DFT results

Crystal, Space group, Case, Method, Remark, Result, lab value
tetragonal Al2BiSe4, No. 126, -, "PBEsol, harmonic", -, ratio of the lowest phonon gap's upper edge to its lower (1 if there is no gap) by PBEsol 1.4; zero-point energy by PBEsol 32.5 meV per atom; vibrational entropy at 298 K by PBEsol 254.8 J/(mol K), -
orthorhombic In4GeS3, No. 59, -, r2SCAN+rVV10, -, energy above hull 125 meV/atom; cohesive energy 3.40 eV/atom; states at Fermi level 0.20 per eV per atom; unenhanced Sommerfeld coefficient 3.68 mJ/(mol K²); density 5.13 g/cm³, -
monoclinic Al11NbCa, No. 12, -, r2SCAN, -, energy above hull 70 meV/atom; cohesive energy 3.86 eV/atom; states at Fermi level 0.31 per eV per atom; unenhanced Sommerfeld coefficient 9.5 mJ/(mol K²); density 3.10 g/cm³, -
non-crystalline Zn0.51In0.33Mg0.16Ox, -, -, r2SCAN+rVV10, a learned potential made the glass, vibrational entropy at 300 K 2.68 k_B per atom; zero-point energy 59.9 meV/atom, -
BaBiP, Cmcm, -, r2SCAN+rVV10, -, energy above hull 51 meV/atom; cohesive energy 3.64 eV/atom; states at Fermi level 0.41 per eV per atom; unenhanced Sommerfeld coefficient 2.91 mJ/(mol K²); density 6.56 g/cm³; formation energy with spin-orbit coupling -0.875 eV/atom, -
tetragonal MoW6Nb, No. 123, -, r2SCAN, -, energy above hull 9 meV/atom; cohesive energy 7.52 eV/atom; states at Fermi level 0.35 per eV per atom; unenhanced Sommerfeld coefficient 6.48 mJ/(mol K²); density 16.66 g/cm³; formation energy with spin-orbit coupling -0.029 eV/atom, -
rhombohedral molybdenum triboride (MoB3), No. 166, -, PBEsol, -, lowest optical phonon at the zone centre (negative if imaginary) 255.3 cm⁻¹; mean linear thermal expansion coefficient at 300 K 3.834 10⁻⁶/K; mean Grüneisen parameter at 300 K 1.203; heat capacity at constant pressure at 300 K 58.80 J/(mol K); entropy at 298.15 K 41.36 J/(mol K), -
orthorhombic Sc2AsSe, No. 59, -, PET-OMAD-S (machine-learned potential), -, lowest optical phonon at the zone centre (negative if imaginary) 91.35 cm⁻¹; mean linear thermal expansion coefficient at 300 K 10.86 10⁻⁶/K; mean Grüneisen parameter at 300 K 1.418; heat capacity at constant pressure at 300 K 94.40 J/(mol K); entropy at 298.15 K 121.92 J/(mol K), -
monoclinic Sc4SrSi5O17, No. 11, -, r2SCAN, -, vibrational entropy (50 K) 19 J/(mol K); vibrational entropy (100 K) 86 J/(mol K); vibrational entropy (200 K) 256 J/(mol K); vibrational entropy (298 K) 416 J/(mol K); vibrational entropy (600 K) 783 J/(mol K); vibrational entropy (1000 K) 1099 J/(mol K), -
tetragonal cobaltous sulfide (CoS), No. 131, -, PBEsol+DMFT, -, electronic heat capacity coefficient γ 9.306 mJ/(mol K²), -
Ti2Nb2CN3, P4/mmm, "(110) surface, 4.3 Å film", PBEsol+DMFT, -, electronic heat capacity coefficient γ 13.968 mJ/(mol K²), -
tetragonal Sn2Pt9Co, No. 123, -, r2SCAN, -, energy above hull 15 meV/atom; cohesive energy 5.49 eV/atom; states at Fermi level 0.59 per eV per atom; unenhanced Sommerfeld coefficient 16.8 mJ/(mol K²); density 18.06 g/cm³; formation energy with spin-orbit coupling -0.258 eV/atom, -
rhombohedral ZnNiBa2, No. 160, -, r2SCAN+DMFT at 600 K with a fixed double counting, -, "magnetic ions' share of the states at the poorer edge of the gap by DMFT, taken as 0 if there is no gap or a wide band sets it 0.00 %; electronic heat capacity coefficient by DMFT 5.40 mJ/(mol K²)", -
amorphous W64Mo36, -, -, r2SCAN, a learned potential made the glass; some cells are partly ordered, states at Fermi level 0.73 per eV per atom; bare Sommerfeld coefficient 2.0 ×10⁻⁴ k_B/K per atom, -
monoclinic strontium manganese diphosphate (SrMnP2O7), No. 14, -, r2SCAN+U, -, vibrational entropy (50 K) 14 J/(mol K); vibrational entropy (100 K) 55 J/(mol K); vibrational entropy (200 K) 135 J/(mol K); vibrational entropy (298 K) 201 J/(mol K); vibrational entropy (600 K) 350 J/(mol K); vibrational entropy (1000 K) 477 J/(mol K), -
NbMo3, P4/mmm, -, PBEsol, -, entropy at 298.15 K 112.64 J/(mol K), -
orthorhombic Sc4AsSe2, No. 63, -, r2SCAN, -, energy above hull 86 meV/atom; cohesive energy 4.88 eV/atom; states at Fermi level 0.67 per eV per atom; unenhanced Sommerfeld coefficient 10.99 mJ/(mol K²); density 4.67 g/cm³, -
monoclinic NbSbO4, No. 7, -, "a learned potential, harmonic, on a structure that the potential relaxed and DFT didn't", -, ratio of the lowest phonon gap's upper edge to its lower (1 if there is no gap) by a learned potential 1.05; zero-point energy by a learned potential 64.3 meV per atom; vibrational entropy at 298 K by a learned potential 125.4 J/(mol K), -
rhombohedral Al6ZnCa3O13, No. 160, -, "r2SCAN, quasi-harmonic to first order, at constant pressure, with the electrons' part, if any", -, heat capacity at constant pressure at 300 K by r2SCAN 400 J/(mol K), -
monoclinic Mo4WCoNbTa2, No. 8, -, PBEsol+DMFT, -, electronic heat capacity coefficient γ 29.277 mJ/(mol K²), -
tetragonal Mn5NiN5, No. 129, -, "r2SCAN, harmonic", -, "vibrational entropy at 298 K by r2SCAN 214 J/(mol K); highest phonon at Γ without the LO shift by r2SCAN 636 cm⁻¹; most imaginary phonon (negative, or 0 if there is none) by r2SCAN 0 cm⁻¹; lowest optical phonon at Γ (negative if imaginary) by r2SCAN 54 cm⁻¹; mean phonon frequency by r2SCAN 322 cm⁻¹; zero-point energy by r2SCAN 59.9 meV per atom", -
trigonal CuCo, No. 156, -, PBEsol+DMFT, -, electronic heat capacity coefficient γ 16.822 mJ/(mol K²), -
3R-zirconium(II) chloride (ZrCl2), -, -, r2SCAN+rVV10, -, vibrational entropy (50 K) 4.8 J/(mol K); vibrational entropy (100 K) 20.7 J/(mol K); vibrational entropy (200 K) 54.9 J/(mol K); vibrational entropy (298 K) 80.7 J/(mol K); vibrational entropy (600 K) 130.2 J/(mol K); vibrational entropy (1000 K) 168.0 J/(mol K), "standard entropy 110 J/(mol K) (trigonal, 298 K)"
cubic RuV3, No. 223, -, r2SCAN, -, lowest optical phonon at the zone centre (negative if imaginary) 173.7 cm⁻¹; mean linear thermal expansion coefficient at 300 K 6.518 10⁻⁶/K; mean Grüneisen parameter at 300 K 1.632; heat capacity at constant pressure at 300 K 93.64 J/(mol K); entropy at 298.15 K 104.64 J/(mol K), -
tetragonal ScCaSe2, No. 123, -, PET-OMAD-S (machine-learned potential), -, entropy at 298.15 K 132.48 J/(mol K), -
tetragonal ordered InAs0.5P0.5, No. 115, element: In, "a learned potential, harmonic, on a structure that the potential relaxed and DFT didn't", -, ratio of the lowest phonon gap's upper edge to its lower (1 if there is no gap) by a learned potential 1.17; zero-point energy by a learned potential 33.7 meV per atom; vibrational entropy at 298 K by a learned potential 68.8 J/(mol K); mean frequency of In's vibrations by a learned potential 125 cm⁻¹; root-mean-square displacement of In along one axis at 298 K by a learned potential 0.122 Å, -
orthorhombic MoNb, No. 74, -, r2SCAN, -, lowest optical phonon at the zone centre (negative if imaginary) 183.4 cm⁻¹; mean linear thermal expansion coefficient at 300 K 5.568 10⁻⁶/K; mean Grüneisen parameter at 300 K 1.590; heat capacity at constant pressure at 300 K 47.58 J/(mol K); entropy at 298.15 K 58.44 J/(mol K), -
orthorhombic Ni7Ge, No. 25, -, PBEsol+DMFT, -, electronic heat capacity coefficient γ 67.744 mJ/(mol K²), -
Y2Ni3ZnGe4, P-4m2, -, r2SCAN, -, energy above hull 0.0 meV/atom; cohesive energy 4.59 eV/atom; states at Fermi level 0.35 per eV per atom; unenhanced Sommerfeld coefficient 8.3 mJ/(mol K²); density 7.27 g/cm³, -
triclinic TiNaSi2O6, No. 2, -, r2SCAN+U, -, vibrational entropy (50 K) 6 J/(mol K); vibrational entropy (100 K) 30 J/(mol K); vibrational entropy (200 K) 94 J/(mol K); vibrational entropy (298 K) 152 J/(mol K); vibrational entropy (600 K) 289 J/(mol K); vibrational entropy (1000 K) 406 J/(mol K), -
Cu11Sb3 alloyed with Au at 10 of 22 Cu positions and Zn at 2 of 6 Sb positions, -, -, r2SCAN, it fails the test of stability, volume change on forming from the elements -4.26 %; heat of formation 0.00716 eV/atom; energy above competing phases 0.081 eV/atom, -
antifluorite dimagnesium germanide (Mg2Ge), No. 225, -, PET-OMAD-S (machine-learned potential), -, mean linear thermal expansion coefficient at 300 K 20.59 10⁻⁶/K; mean Grüneisen parameter at 300 K 1.677; heat capacity at constant pressure at 300 K 71.82 J/(mol K); entropy at 298.15 K 91.71 J/(mol K), "linear thermal expansion coefficient 15 10⁻⁶/K (300 K), Grüneisen parameter 1.46 (polycrystal, 295 K, macroscopic value from thermal expansion and calorimetry), heat capacity 16.62 cal/(mol K) (298 K), standard entropy 20.67 cal/(mol K) (298 K)"